Computed values

- FrSc5S8 (C2/m): DFT (r2SCAN) energy spacing of the two uppermost valence bands 0.00 eV
- TiNiSb (F-43m): rev-vdW-DF2 Ti spin moment 0.00 μB
- Mo2VReTe8 (Imm2), +2% biaxial strain in the (010) plane, other dimensions held: GW (G₀W₀@r2SCAN) calculated band-gap energy 0.62 eV
- Mg4RhAg3 (P4/mmm): DFT (r2SCAN) width of the hyperbolic region 0.00 eV, average interband contribution to Im(ε) in the 800–2500 nm range 42
- WSe5 (P-1): r2SCAN+rVV10 enthalpy of formation -0.27 eV/atom
- K2Co(SeO4)2·2H2O (P-1): r2SCAN+U max. phonon frequency 3599 cm⁻¹, frequency of the uppermost LO branch as q → 0 3599 cm⁻¹, average phonon frequency ⟨ω⟩ 643 cm⁻¹, first-moment Debye temperature 1233 K, largest gap in the phonon spectrum 1740 cm⁻¹, vibrational zero-point energy 119.5 meV/atom
- Sr2Ca(BO3)2 (C2/m): DFT (r2SCAN) α_e 3.18, stabilisation energy of the electron polaron 177 meV, electron polaron effective mass 1.2 m0, Fröhlich α (holes) 6.07, effective longitudinal optical phonon frequency 53 meV
- PtAuGa4 (P4/mmm): DFT (r2SCAN) enthalpy of formation -0.44 eV/atom
- AgC5O3NH4S (C2), (101) surface, ending in O over H: r2SCAN+rVV10 displacement of surface oxygen atoms away from the middle of the slab -0.19 Å
- Ca5Pd6Ag (Immm): DFT (r2SCAN) electronic density of states at the Fermi level N(E_F) 0.39 per eV per atom
- CaLa2PtAl3Ge2 (Amm2): DFT (r2SCAN) density of states at the Fermi energy including spin-orbit interaction 0.45 per eV per atom
- HfSiO4(110) with an Au(100) overlayer: r2SCAN+rVV10 (remark: this method failed a lab check: work of separation) interfacial work of separation 0.486 J m⁻²
- 19H-SiC: DFT (r2SCAN) calculated band-gap energy 2.34 eV [lab value: SiC (4H, P63mc): band gap = 3.23 eV (indirect)]
- C15H10Cl4N2O5 (P-1): r2SCAN+rVV10 E_hull 235 meV/atom, cohesion energy 5.03 eV/atom, ρ_calc 1.79 g cm⁻³
- TiCu6Be6 (Immm): DFT (r2SCAN) average atomic basin volume of titanium from Bader analysis 10.1 Å³, average atomic basin volume of copper from Bader analysis 17.4 Å³, average atomic basin volume of beryllium from Bader analysis 2.9 Å³
- Ca2Ga5Sn (Cmcm): DFT (r2SCAN) absorptive part of the interband relative permittivity at 3 eV 18, absorptive part of the interband relative permittivity at 5 eV 5.7
- Hf3S4 (Cmmm): DFT (r2SCAN) minimum hafnium–sulfur bond distance d_min 2.52 Å
- Rh2PtCu3 (Amm2): DFT (PBEsol) lowest ω_opt(Γ) (< 0 if imaginary) 118.0 cm⁻¹
- ThSi2-type BaGe2: PBEsol+SOC volume 27.3 Å^3/atom [lab value: volume = 27.76 Å³/atom (diffraction)]
- Sr2La4Sn3O2 (I4/mmm): DFT (r2SCAN) density of states at the Fermi energy including spin-orbit interaction 0.22 per eV per atom
- Ca2HfO4 (Pbca): DFT (r2SCAN) average partial charge on calcium by Bader partitioning 1.57 e, average partial charge on hafnium by Bader partitioning 2.66 e, average partial charge on oxygen by Bader partitioning -1.45 e
- Ge–In0.0625Ga0.9375As0.6875P0.3125 heterointerface, strained to Ge (110): HSE06+SOC (remark: this method failed a lab check: barrier for electrons) barrier height for electrons going from Ge to In0.0625Ga0.9375As0.6875P0.3125 0.061 eV
- a-GeTeSe (atomic ratio Ge:Te:Se = 33:61:6): r2SCAN+rVV10 (remark: a learned potential made the glass) specific heat capacity in the harmonic approximation at 100 K 0.184 J/g·K, specific heat capacity in the harmonic approximation at 150 K 0.208 J/g·K, specific heat capacity in the harmonic approximation at 200 K 0.218 J/g·K, specific heat capacity in the harmonic approximation at 250 K 0.224 J/g·K, specific heat capacity in the harmonic approximation at room temperature 0.227 J/g·K, specific heat capacity in the harmonic approximation at 400 K 0.230 J/g·K
- Sc3NiIr2 (Cmmm): DFT (r2SCAN) shear modulus 52.4 GPa, Young's modulus 141 GPa, negative ratio of transverse to axial strain 0.35, ρ_calc 9.80 g cm⁻³, K 155 GPa, universal anisotropy index A^U 2.3
- NiAuSn6 (11-20) (R-3), 12.7 Å film: hybrid DFT (HSE06) (remark: doubtful: it includes the strain energy of another functional's geometry) E_surf 0.51 J m⁻²
- Pd2AgAu (P2/m): PBEsol+DMFT largest screened d-shell local moment in the paramagnetic phase 0.035 μB, largest unscreened (instantaneous) d-shell local moment 0.646 μB, mass enhancement factor 1.064
- NiSn2O5 (Pmn21): r2SCAN+U+rVV10 site magnetic moment (max.) 1.65 μB, μ_0M_s 0.00 T, energy gain of the FM state over the most stable alternative spin configuration -42 meV per magnetic atom
- M-YNbO4, fluorine at the oxygen position (F_O), site 8f at 0.16 0.29 0.66: r2SCAN with HSE06 band edges (remark: further charges may be stable) zero-phonon energy for hole capture at a centre of charge 0 4.08 eV, relaxation energy for hole capture in charge state 0 0.93 eV, mean phonon energy E_ph for capture of a hole by the 0 charge state 77 meV, lower limit of the Huang-Rhys parameter for hole capture at q = 0 12.1, luminescence band maximum for radiative capture of a hole by the defect with charge 0 3.14 eV
- NaBeB3O6 (C2221): DFT (r2SCAN) volume 11.0 Å^3/atom [lab value: NaBeB3O6 (Pna21): volume = 10.85 Å³/atom (293 K, diffraction)]
- Zr4Ru2N (Fd-3m): DFT (r2SCAN) (remark: metallic, and in good metals electrons carry most of the heat) B/G ratio 2.22, longitudinal speed of sound 6.04 km s⁻¹, S-wave velocity V_S 3.21 km s⁻¹, average sound velocity 3.58 km s⁻¹, characteristic Debye temperature Θ 416 K, amorphous limit of the lattice thermal conductivity 1.1 W/m·K
- Zr2AgAl (P4/mmm): PET-MAD-S 1.6 (machine-learned potential) lowest ω_opt(Γ) (< 0 if imaginary) 110.3 cm⁻¹
- GdB6 (Pm-3m): r2SCAN+rVV10 energy of cohesion 6.51 eV/atom